Simulation summary

compound  space group  case  functional  result  expt.
D03 Ta$_3$W  -  -  r²SCAN  E$_{hull}$ 24 meV atom⁻¹; E$_{coh}$ 8.00 eV/atom; Fermi-level density of states 0.98 per eV per atom; bare electronic specific heat coefficient γ 9.20 mJ/(mol K²); crystallographic density D$_x$ 17.36 g cm⁻³; SOC-corrected formation energy -0.037 eV/atom  -
tetragonal LaVO$_4$  -  -  GGA-PBEsol  frequency of the lowest Γ-point optical mode (negative values denote imaginary frequencies) 80.45 1/cm; mean linear thermal expansivity at 300 K 3.344 10⁻⁶/K; Grüneisen γ(300 K) 0.534; heat capacity at constant pressure (300 K) 114.00 J/(mol K); absolute entropy at 298.15 K 127.44 J/(mol K)  LaVO4 (P21/c): linear thermal expansion coefficient 9.74 10⁻⁶/K (303 to 1173 K, high-temperature powder XRD)
half-Heusler TaRuSb  -  -  r²SCAN, quasi-harmonic to first order, at constant pressure, with the electrons' part, if any  heat capacity at constant pressure at 300 K (r2SCAN) 71.1 J/(mol K)  -
Sr2InGeSe5  Cmc21  -  r²SCAN+rVV10  E$_{hull}$ 46 meV atom⁻¹; E$_{coh}$ 3.99 eV/atom; Fermi-level density of states 0.07 per eV per atom; bare electronic specific heat coefficient γ 1.53 mJ/(mol K²); crystallographic density D$_x$ 5.29 g cm⁻³  -
MnTe2S6  C2/m  -  r²SCAN+rVV10  isochoric heat capacity C$_V$ at T = 50 K 54.9 J/(mol K); isochoric heat capacity C$_V$ at T = 100 K 125.1 J/(mol K); isochoric heat capacity C$_V$ at T = 200 K 187.2 J/(mol K); isochoric heat capacity C$_V$ at T = 298 K 206.1 J/(mol K); isochoric heat capacity C$_V$ at T = 600 K 219.6 J/(mol K); isochoric heat capacity C$_V$ at T = 1000 K 223.2 J/(mol K)  -
VPd$_9$Zn$_2$  P4/mmm, #123  -  r²SCAN  E$_{hull}$ 27 meV atom⁻¹; E$_{coh}$ 4.04 eV/atom; Fermi-level density of states 0.84 per eV per atom; bare electronic specific heat coefficient γ 23.8 mJ/(mol K²); crystallographic density D$_x$ 10.87 g cm⁻³  -
Mg2FeGa3  Cmcm  -  r²SCAN  E$_{hull}$ 9 meV atom⁻¹; E$_{coh}$ 2.92 eV/atom; Fermi-level density of states 0.28 per eV per atom; bare electronic specific heat coefficient γ 4.02 mJ/(mol K²); crystallographic density D$_x$ 5.34 g cm⁻³  -
Cs$_2$Au$_2$Tl$_2$O  C2/m, #12  -  r²SCAN  E$_{hull}$ 73 meV atom⁻¹; E$_{coh}$ 2.72 eV/atom; Fermi-level density of states 0.41 per eV per atom; bare electronic specific heat coefficient γ 6.72 mJ/(mol K²); crystallographic density D$_x$ 8.55 g cm⁻³; SOC-corrected formation energy -0.524 eV/atom  -
NbPd(110) slab  P4/mmm, #123  thickness t = 5.9 Å  PBEsol+DMFT  linear specific heat coefficient γ 4.852 mJ/(mol K²)  -
AlSnP14  Pnma, no. 62  -  r²SCAN  E$_{coh}$ 3.44 eV/atom; Fermi-level density of states 0.26 per eV per atom; bare electronic specific heat coefficient γ 9.8 mJ/(mol K²); crystallographic density D$_x$ 2.88 g cm⁻³; SOC-corrected formation energy -0.045 eV/atom  -
MgNi$_3$F$_8$  R-3m, #166  -  r²SCAN+U+rVV10  isochoric heat capacity C$_V$ at T = 50 K 31 J/(mol K); isochoric heat capacity C$_V$ at T = 100 K 94 J/(mol K); isochoric heat capacity C$_V$ at T = 200 K 200 J/(mol K); isochoric heat capacity C$_V$ at T = 298 K 246 J/(mol K); isochoric heat capacity C$_V$ at T = 600 K 284 J/(mol K); isochoric heat capacity C$_V$ at T = 1000 K 294 J/(mol K)  -
Ti5CrSb2  I4/mcm  -  r²SCAN  E$_{hull}$ 44 meV atom⁻¹; E$_{coh}$ 4.38 eV/atom; Fermi-level density of states 0.73 per eV per atom; bare electronic specific heat coefficient γ 13.84 mJ/(mol K²); crystallographic density D$_x$ 6.26 g cm⁻³; SOC-corrected formation energy -0.384 eV/atom  -
Sr$_2$AuGa$_3$  Pmm2, #25  -  r²SCAN  E$_{hull}$ 18 meV atom⁻¹; E$_{coh}$ 3.23 eV/atom; Fermi-level density of states 0.29 per eV per atom; bare electronic specific heat coefficient γ 4.08 mJ/(mol K²); crystallographic density D$_x$ 6.28 g cm⁻³; SOC-corrected formation energy -0.654 eV/atom  -
V2CoRh5  Pbam  -  r²SCAN  E$_{hull}$ 23 meV atom⁻¹; E$_{coh}$ 5.51 eV/atom; Fermi-level density of states 0.54 per eV per atom; bare electronic specific heat coefficient γ 10.16 mJ/(mol K²); crystallographic density D$_x$ 10.7 g cm⁻³  -
Ni$_2$ZnGe  P4/mmm, #123  -  r²SCAN  E$_{hull}$ 64 meV atom⁻¹; E$_{coh}$ 3.86 eV/atom; Fermi-level density of states 0.43 per eV per atom; bare electronic specific heat coefficient γ 4.04 mJ/(mol K²); crystallographic density D$_x$ 8.95 g cm⁻³  -
VTiNbS$_6$  Cm, #8  uniaxial strain ∥ [010]: -2.25%, transverse dimensions constant  PBEsol+DMFT  linear specific heat coefficient γ 23.265 mJ/(mol K²)  -
La$_4$IrAu  P2$_1$/m, #11  -  r²SCAN  E$_{hull}$ 44 meV atom⁻¹; E$_{coh}$ 5.01 eV/atom; Fermi-level density of states 1.10 per eV per atom; bare electronic specific heat coefficient γ 15.54 mJ/(mol K²); crystallographic density D$_x$ 8.53 g cm⁻³; SOC-corrected formation energy -0.632 eV/atom  -
Y$_2$Pd$_4$Zn$_3$  Cmce, #64  -  r²SCAN  E$_{hull}$ 10 meV atom⁻¹; E$_{coh}$ 3.99 eV/atom; Fermi-level density of states 0.38 per eV per atom; bare electronic specific heat coefficient γ 8.19 mJ/(mol K²); crystallographic density D$_x$ 8.41 g cm⁻³  -
CaMg$_5$Au$_6$  P2/m, #10  -  r²SCAN  E$_{hull}$ 29 meV atom⁻¹; E$_{coh}$ 3.22 eV/atom; Fermi-level density of states 0.28 per eV per atom; bare electronic specific heat coefficient γ 8.0 mJ/(mol K²); crystallographic density D$_x$ 10.02 g cm⁻³; SOC-corrected formation energy -0.626 eV/atom  -
TaFeRh$_2$  P4/mmm, #123  -  r²SCAN  E$_{hull}$ 16 meV atom⁻¹; E$_{coh}$ 6.33 eV/atom; Fermi-level density of states 0.41 per eV per atom; bare electronic specific heat coefficient γ 3.84 mJ/(mol K²); crystallographic density D$_x$ 12.93 g cm⁻³; SOC-corrected formation energy -0.461 eV/atom  -
MgCu$_5$  C2/m, #12  -  r²SCAN  E$_{hull}$ 50 meV atom⁻¹; E$_{coh}$ 3.54 eV/atom; Fermi-level density of states 0.29 per eV per atom; bare electronic specific heat coefficient γ 4.08 mJ/(mol K²); crystallographic density D$_x$ 7.63 g cm⁻³  -
CrSb$_2$S$_6$  C2/m, #12  -  r²SCAN+rVV10  isochoric heat capacity C$_V$ at T = 50 K 45.0 J/(mol K); isochoric heat capacity C$_V$ at T = 100 K 115.2 J/(mol K); isochoric heat capacity C$_V$ at T = 200 K 182.7 J/(mol K); isochoric heat capacity C$_V$ at T = 298 K 204.3 J/(mol K); isochoric heat capacity C$_V$ at T = 600 K 218.7 J/(mol K); isochoric heat capacity C$_V$ at T = 1000 K 222.3 J/(mol K)  -
Hf4Ru3Co  Pmmm  -1% biaxial strain in the (001) plane  PBEsol+DMFT  linear specific heat coefficient γ 17.256 mJ/(mol K²)  -
La$_4$PdIn  C2/c, #15  -  r²SCAN  E$_{hull}$ 61 meV atom⁻¹; E$_{coh}$ 4.18 eV/atom; Fermi-level density of states 0.87 per eV per atom; bare electronic specific heat coefficient γ 12.36 mJ/(mol K²); crystallographic density D$_x$ 6.91 g cm⁻³  -
Ti3TaN4  Pm-3m  -  r²SCAN, harmonic  upper-to-lower edge frequency ratio of the lowest phonon band gap (r2SCAN, 1 if no gap) 1.83; vibrational zero-point energy at the r²SCAN level 67.4 meV atom⁻¹; r²SCAN-calculated S$_{vib}$ at 298 K 148.8 J/(mol K)  -
rhombohedral Ni$_3$Se$_2$(0001) slab  R32, #155  thickness t = 9.5 Å  PBEsol+DMFT  linear specific heat coefficient γ 16.850 mJ/(mol K²)  -
Ag2Al2SeS3  C2  -  GGA-PBEsol  average ε$_∞$ 6.406; mean linear thermal expansivity at 300 K 4.221 10⁻⁶/K; Grüneisen γ(300 K) 0.518; heat capacity at constant pressure (300 K) 178.32 J/(mol K); absolute entropy at 298.15 K 262.96 J/(mol K); n$_∞$ (orientational average) 2.531  -
MnNb3Te6  P6322  -  r²SCAN+rVV10  E$_{hull}$ 10 meV atom⁻¹; E$_{coh}$ 4.44 eV/atom; Fermi-level density of states 0.45 per eV per atom; bare electronic specific heat coefficient γ 10.5 mJ/(mol K²); crystallographic density D$_x$ 7.20 g cm⁻³; SOC-corrected formation energy -0.551 eV/atom  -
Y$_8$GeSb$_3$Te$_4$  R-3m, #166  -  r²SCAN+rVV10  E$_{hull}$ 4 meV atom⁻¹; E$_{coh}$ 5.09 eV/atom; Fermi-level density of states 0.35 per eV per atom; bare electronic specific heat coefficient γ 13.3 mJ/(mol K²); crystallographic density D$_x$ 5.97 g cm⁻³; SOC-corrected formation energy -1.511 eV/atom  -
TaMnP  P-62m, #189  -  r²SCAN  E$_{hull}$ 32 meV atom⁻¹; E$_{coh}$ 5.60 eV/atom; Fermi-level density of states 0.42 per eV per atom; bare electronic specific heat coefficient γ 2.97 mJ/(mol K²); crystallographic density D$_x$ 11.1 g cm⁻³; SOC-corrected formation energy -0.745 eV/atom  -
Ta$_2$Cr$_3$Fe  R-3m, #166  -  PBEsol+DMFT  linear specific heat coefficient γ 31.212 mJ/(mol K²)  -
La10US16  P-4, no. 81  -  r²SCAN  E$_{hull}$ 24 meV atom⁻¹; E$_{coh}$ 5.85 eV/atom; Fermi-level density of states 0.33 per eV per atom; bare electronic specific heat coefficient γ 21.3 mJ/(mol K²); crystallographic density D$_x$ 5.31 g cm⁻³; SOC-corrected formation energy -2.433 eV/atom  -